{"formula": "YCuAl2", "sg": "R-3m", "xc": "r2SCAN", "modulus of rigidity [GPa]": 61.0, "Young's modulus [GPa]": 151, "ν": 0.24, "density ρ [g/cm3]": 4.79, "bulk modulus (K) [GPa]": 95.3, "universal anisotropy index A^U": 0.11}
{"formula": "K2Ca(SO4)2·H2O", "sg": "P21/m", "xc": "r2SCAN", "B/G ratio": 2.09, "longitudinal wave speed c_L [km s⁻¹]": 4.97, "shear wave velocity [km s⁻¹]": 2.68, "Debye-averaged speed of sound [km s⁻¹]": 3.00, "characteristic Debye temperature Θ [K]": 378, "minimum lattice thermal conductivity [W/m-K]": 1.0}
{"formula": "HP2-SiS₂", "sg": "P2₁/c", "case": "substitutional B on the Si site (B(Si)), Wyck. 4e, frac. coords 0.06 0.14 0.34, defect's lowest-energy growth limit", "xc": "r2SCAN with HSE06 band edges", "remark": "further charges may be stable", "formation energy E_f of the defect with charge 0 for a Fermi level at the top of the valence band [eV]": 1.55, "formation energy E_f of the defect with charge -1 for a Fermi level at the top of the valence band [eV]": 2.70}
{"formula": "MnSi₂Bi", "sg": "P2/m", "xc": "r2SCAN+rVV10", "maximum local moment m_max [μ_B]": 2.06, "J_s [T]": 0.00, "magnitude of the spin polarization at the Fermi level [%]": 0.00, "energy advantage of parallel spin alignment over the best alternative arrangement [meV per magnetic atom]": -21}
{"formula": "CaMg₃O₄", "sg": "Cmmm", "case": "CB electrons", "xc": "HSE06 + SOC", "Seebeck coefficient at 300 K and a carrier concentration of 1e+18 cm⁻³ [uV/K]": -361, "Seebeck coefficient at 300 K and a carrier concentration of 1e+19 cm⁻³ [uV/K]": -175, "Seebeck coefficient at 300 K and a carrier concentration of 1e+20 cm⁻³ [uV/K]": -50}
{"formula": "Nb₃WMo₂", "case": "(010) surface slab, ~8 Å thick ({100} of the parent tetragonal lattice)", "xc": "PBEsol", "unit cell dimension a [Å]": 6.390, "unit cell dimension b [Å]": 10.15, "average distance from each atom to its closest neighbor [Å]": 2.602, "thickness excluding van der Waals radii [Å]": 6.394}
{"formula": "Sc2Ti2O7", "sg": "C2/m", "xc": "r2SCANh", "formation energy from the elements [eV/atom]": -3.60}
{"formula": "Rb₄LaY₃Te₈", "sg": "R3̄m", "xc": "r2SCAN+rVV10", "energy above the convex hull [meV per atom]": 5, "atomisation energy per atom [eV/atom]": 4.21, "density ρ [g/cm3]": 4.86, "formation energy per atom including spin-orbit coupling [eV/atom]": -1.668}
{"formula": "a-CH (atomic ratio C:H = 91:9, 2.375 g/cc)", "xc": "r2SCAN+rVV10", "remark": "a learned potential made the glass", "harmonic vibrational heat capacity per unit mass at 100 K [J g⁻¹ K⁻¹]": 0.119, "harmonic vibrational heat capacity per unit mass at 150 K [J g⁻¹ K⁻¹]": 0.264, "harmonic vibrational heat capacity per unit mass at 200 K [J g⁻¹ K⁻¹]": 0.433, "harmonic vibrational heat capacity per unit mass at 250 K [J g⁻¹ K⁻¹]": 0.608, "harmonic vibrational heat capacity per unit mass at 300 K [J g⁻¹ K⁻¹]": 0.778, "harmonic vibrational heat capacity per unit mass at 400 K [J g⁻¹ K⁻¹]": 1.08}
{"formula": "Sr2PdAuN", "sg": "P4/mmm", "xc": "r2SCAN", "imaginary part of the interband dielectric function at 3 eV": 11, "imaginary part of the interband dielectric function at 5 eV": 4.0}
{"formula": "Sn3AsTe2", "sg": "I4/mmm", "case": "(110) surface, 12.1 Å film", "xc": "MACE-MPA-0 (machine-learned potential)", "surface energy σ [J/m2]": 0.15}
{"formula": "ScTi₂InC", "sg": "P2/m", "case": "substitutional Ta on the Sc site (Ta(Sc)), sublattice concentration 1/6", "xc": "r2SCAN-L", "mean density of states in a window of roughly ±0.4 eV centred on E_F [states/eV per atom]": 0.702}
{"formula": "tetragonal perovskite PbTiO₃", "experiment": "Young's modulus 81 GPa (298 K), C11 237 GPa (tetragonal), C12 97 GPa (perovskite, 300 K, Brillouin scattering), C13 70 GPa (tetragonal), C33 60 GPa (single crystal, Brillouin scattering)", "xc": "WC", "remark": "doubtful: it relaxed to a cell whose proportions differ from the given one's by over 8%", "shear modulus (VRH average) [GPa]": 61.45, "Young's modulus E in the Hill approximation [GPa]": 155.0, "elastic stiffness coefficient c11 [GPa]": 274.2, "elastic stiffness coefficient c12 [GPa]": 115.2, "elastic stiffness coefficient c13 [GPa]": 80.96, "elastic stiffness coefficient c33 [GPa]": 84.76}
{"formula": "Ru₃NiAl₆", "sg": "Amm2", "xc": "PBEsol", "formation energy from the elements [eV/atom]": -0.63}
{"formula": "Ba3CaPd8", "sg": "R3m", "xc": "r2SCAN", "plasma frequency [eV]": 2.27, "rms Fermi velocity ⟨v_F²⟩^(1/2) [×10⁵ m/s]": 3.36, "λ × ρ_0 [×10⁻¹⁶ Ω m²]": 40.9, "minimum plasma frequency [eV]": 2.19, "Drude plasma energy (maximum over directions) [eV]": 2.42, "ρ × λ (best axis) [×10⁻¹⁶ Ω m²]": 32.5}
{"formula": "Sc₂RuB₆", "sg": "Pbam", "case": "Mössbauer signal from 99Ru nuclei", "xc": "r2SCAN", "Ru isomer shift δ (vs. Ru metal) [mm/s]": -0.16, "ruthenium nuclear quadrupole coupling e²Qq [mm/s]": -0.19, "EFG V_zz (Ru) [×10²¹ V/m²]": -2.46, "quadrupole asymmetry parameter for ruthenium": 0.67}